DFT results

r²SCAN+rVV10 gives triclinic PdPaF6 (P-1) an energy above hull of 130 meV/atom, a cohesive energy of 5.25 eV/atom, a density of 6.38 g/cm³ and a formation energy with spin-orbit coupling of -3.183 eV/atom.
DFT-r2SCAN predicts that N<sub>4</sub>NpPm<sub>2</sub> (No. 55) (remark: 4f levels left out) has an energy above hull of 0.0 meV/atom, a density of 9.21 g/cm³ and a net moment without 4f moments of 0.00 μB per formula unit.
r²SCAN+rVV10 gives CuAl2Cl8 (P21/c) an energy above hull of 33 meV/atom, a cohesive energy of 3.55 eV/atom and a density of 2.39 g/cm³.
DFT-r2SCAN gives Ca<sub>2</sub>NaO<sub>4</sub>Tl (No. 74) an energy above hull of 28 meV/atom, a cohesive energy of 4.52 eV/atom, a density of 5.72 g/cm³ and a formation energy with spin-orbit coupling of -2.176 eV/atom.
r²SCAN+U predicts that AcO<sub>6</sub>PuTl<sub>2</sub> (No. 12) has an energy above hull of 160 meV/atom and a density of 9.19 g/cm³.
r²SCAN+rVV10 gives C<sub>22</sub>H<sub>26</sub>N<sub>4</sub>O<sub>4</sub> (No. 2) an energy above hull of 156 meV/atom, a cohesive energy of 4.87 eV/atom and a density of 1.40 g/cm³.
r²SCAN+U predicts that F<sub>7</sub>FeSr<sub>2</sub> (No. 14) has an energy above hull of 10 meV/atom and a density of 4.56 g/cm³.
DFT-r2SCAN predicts that GaNd<sub>4</sub>S<sub>9</sub>Sb (No. 41) (remark: 4f levels left out) has an energy above hull of 0.0 meV/atom, a density of 4.92 g/cm³ and a formation energy with spin-orbit coupling of -1.796 eV/atom. Experiment gives it a density of 5.057 g/cm³ (orthorhombic, X-ray density).
r²SCAN+rVV10 gives C<sub>3</sub>H<sub>5</sub>BrN<sub>2</sub>O (No. 14) an energy above hull of 344 meV/atom, a cohesive energy of 4.25 eV/atom and a density of 2.09 g/cm³.
r²SCAN+U gives Ba<sub>2</sub>CeO<sub>6</sub>W (No. 2) (remark: One compound that might be among its lowest competing phases, Ce16O27 (from the Materials Project, space group P1, with 86 atoms in its primitive cell), went uncalculated, so the energy above the hull may be too low) an energy above hull of 21 meV/atom.
r²SCAN+U predicts that Ruddlesden-Popper CoO<sub>4</sub>Sr<sub>2</sub> (remark: One compound that might be among its lowest competing phases, Sr5Co4O12 (from the Materials Project, space group P-3c1, with 126 atoms in its primitive cell), went uncalculated, so the energy above the hull may be too low) has an energy above hull of 11 meV/atom.
DFT-r2SCAN predicts that O<sub>24</sub>P<sub>6</sub>Sn<sub>4</sub>Sr (No. 148) has an energy above hull of 0.0 meV/atom, a cohesive energy of 5.29 eV/atom, a density of 4.02 g/cm³ and a formation energy with spin-orbit coupling of -2.336 eV/atom.
r²SCAN+U predicts that Br<sub>5</sub>MnNp (No. 15) has an energy above hull of 96 meV/atom and a density of 4.23 g/cm³.
r²SCAN+U gives NiV2O6·4H2O (C2/c) an energy above hull of 15 meV/atom and a density of 2.67 g/cm³.
DFT-r2SCAN predicts that GaCrTi3Se8 (R3m) has an energy above hull of 1 meV/atom, a cohesive energy of 4.26 eV/atom and a density of 5.19 g/cm³.
r²SCAN+U gives CaLaO<sub>6</sub>V<sub>2</sub> (No. 6) an energy above hull of 0.0 meV/atom and a density of 5.46 g/cm³.
r²SCAN+rVV10 predicts that Br<sub>6</sub>LiTcTl (No. 163) has an energy above hull of 60 meV/atom, a cohesive energy of 3.08 eV/atom, a density of 4.74 g/cm³ and a formation energy with spin-orbit coupling of -0.885 eV/atom.
DFT-r2SCAN predicts that B<sub>10</sub>CaEu<sub>2</sub>O<sub>19</sub> (No. 5) has an energy above hull of 3 meV/atom, a cohesive energy of 6.62 eV/atom and a density of 3.93 g/cm³.
DFT-r2SCAN predicts that inverse spinel magnesium orthotitanate (No. 74) has an energy above hull of 26 meV/atom, a cohesive energy of 5.92 eV/atom and a density of 3.56 g/cm³. Experimentally, Mg2TiO4 (spinel, Fd-3m) has a density of 3.53 g/cm³ (X-ray density).
r²SCAN+U gives Ca2CrMoO6 (P21/c) an energy above hull of 5 meV/atom and a density of 4.76 g/cm³.
r²SCAN+rVV10 gives C<sub>14</sub>H<sub>12</sub>ClCuN<sub>2</sub>O<sub>4</sub> (No. 15) an energy above hull of 253 meV/atom, a cohesive energy of 5.04 eV/atom and a density of 1.86 g/cm³.
r²SCAN+rVV10 predicts that C8H2Cl2O4Zn (P21/c) has an energy above hull of 252 meV/atom, a cohesive energy of 5.38 eV/atom and a density of 2.28 g/cm³.
r²SCAN+rVV10 predicts that Ba<sub>2</sub>ClCsS<sub>4</sub>Sn (No. 14) has an energy above hull of 0.0 meV/atom, a cohesive energy of 4.35 eV/atom, a density of 4.15 g/cm³ and a formation energy with spin-orbit coupling of -1.865 eV/atom. When Ba2ClCsS4Sn (α, monoclinic) is measured, the density is 4.182 g/cm³ (X-ray density).
DFT-r2SCAN gives B<sub>9</sub>MgN (No. 166) an energy above hull of 0.0 meV/atom, a cohesive energy of 6.09 eV/atom and a density of 2.60 g/cm³. As measured, B9MgN (R-3m) has a density of 2.57 g/cm³ (trigonal, X-ray density from lattice parameters).
r²SCAN+U+rVV10 gives CrI<sub>6</sub>RbV (No. 149) an energy above hull of 46 meV/atom, a density of 4.34 g/cm³ and a formation energy with spin-orbit coupling of -0.829 eV/atom.
DFT-r2SCAN gives cadmium tetraphosphide (CdP<sub>4</sub>) (No. 14) an energy above hull of 0.0 meV/atom, a cohesive energy of 3.06 eV/atom and a density of 3.79 g/cm³. When it is measured, the density is 3.9 g/cm³ (monoclinic).
r²SCAN+U+rVV10 predicts that Ni(CH<sub>3</sub>O<sub>2</sub>N<sub>2</sub>)<sub>2</sub>·2H<sub>2</sub>O (No. 15) has an energy above hull of 93 meV/atom and a density of 2.15 g/cm³.
DFT-r2SCAN predicts that Ni<sub>4</sub>Sb<sub>4</sub>Zr<sub>3</sub> (No. 121) has an energy above hull of 0.0 meV/atom, a cohesive energy of 4.90 eV/atom, a density of 7.47 g/cm³ and a formation energy with spin-orbit coupling of -0.729 eV/atom.
r²SCAN+rVV10 gives Na6MoBr12 (R-3) an energy above hull of 88 meV/atom, a cohesive energy of 2.84 eV/atom and a density of 3.49 g/cm³.
r²SCAN+rVV10 predicts that F<sub>3</sub>InSn (No. 63) has an energy above hull of 106 meV/atom, a cohesive energy of 3.92 eV/atom, a density of 5.22 g/cm³ and a formation energy with spin-orbit coupling of -2.157 eV/atom.
r²SCAN+rVV10 gives monoclinic AgCuZrTe3 (C2/m) an energy above hull of 0.0 meV/atom, a cohesive energy of 4.05 eV/atom, a density of 6.73 g/cm³ and a formation energy with spin-orbit coupling of -0.581 eV/atom.
r²SCAN+rVV10 gives Ce<sub>2</sub>Cs<sub>2</sub>S<sub>6</sub>Sn (No. 12) an energy above hull of 89 meV/atom, a cohesive energy of 4.57 eV/atom, a density of 4.00 g/cm³ and a formation energy with spin-orbit coupling of -1.643 eV/atom.